Computed values

According to r²SCAN, tetragonal Ni9Ga2S2 in I-4m2 has a log moment slope with log volume of 5.95 and a hydrostatic bulk modulus of 170 GPa.

According to r²SCAN, ZrFe2Zn20 in Fd-3m has a log moment slope with log volume of 2.11 and a hydrostatic bulk modulus of 103 GPa.

According to r²SCAN, tetragonal MoNi4Pt4 in I4/mmm has a log moment slope with log volume of 4.06 and a hydrostatic bulk modulus of 234 GPa.

At the r²SCAN level, trigonal Sc9C2Bi3 in P-3m1 shows a log moment slope with log volume of 0.90 and a hydrostatic bulk modulus of 83.6 GPa.

At the r²SCAN level, tetragonal TiNi14Zn in P4/mmm shows a log moment slope with log volume of 1.18 and a hydrostatic bulk modulus of 206 GPa.

At the r²SCAN level, hcp nickel in P6_3/mmc shows a log moment slope with log volume of 0.65 and a hydrostatic bulk modulus of 213 GPa. Experimentally, Ni (Fm-3m) has a bulk modulus of 190.3 GPa (mean of published measurements).

At the r²SCAN level, monoclinic Ti2PtCu in P2_1/m shows a log moment slope with log volume of 1.77 and a hydrostatic bulk modulus of 161 GPa.

According to r2SCAN+U, monoclinic Y2NiRhO6 in P2_1/c has a log moment slope with log volume of 0.57.

At the r2SCAN+rVV10 level, ZrTi4Te8 in R-3m shows a log moment slope with log volume of 1.97 and a hydrostatic bulk modulus of 48.1 GPa.

At the r²SCAN level, monoclinic La2CuRuO6 in C2/m shows a log moment slope with log volume of 0.06 and a hydrostatic bulk modulus of 136 GPa.

According to r²SCAN, BaMg3Pd in Pm-3m has a log moment slope with log volume of 0.26 and a hydrostatic bulk modulus of 38.8 GPa.

At the r2SCAN+U+rVV10 level, C2H14F2Fe2N2O10S2 in P-1 shows a log moment slope with log volume of 0.01 and a hydrostatic bulk modulus of 38.1 GPa.

According to r²SCAN, hexagonal Zr2VB6 in P6/mmm has a log moment slope with log volume of 2.63 and a hydrostatic bulk modulus of 241 GPa.

At the r²SCAN level, CoIr3 in C2/m shows a log moment slope with log volume of 1.10 and a hydrostatic bulk modulus of 319 GPa.

According to r²SCAN, orthorhombic Sc4SnSbN in Cmcm has a log moment slope with log volume of 0.84 and a hydrostatic bulk modulus of 91.3 GPa.

According to r²SCAN, hexagonal Zr6CrAl2 in P-62m has a log moment slope with log volume of 2.90 and a hydrostatic bulk modulus of 91.3 GPa.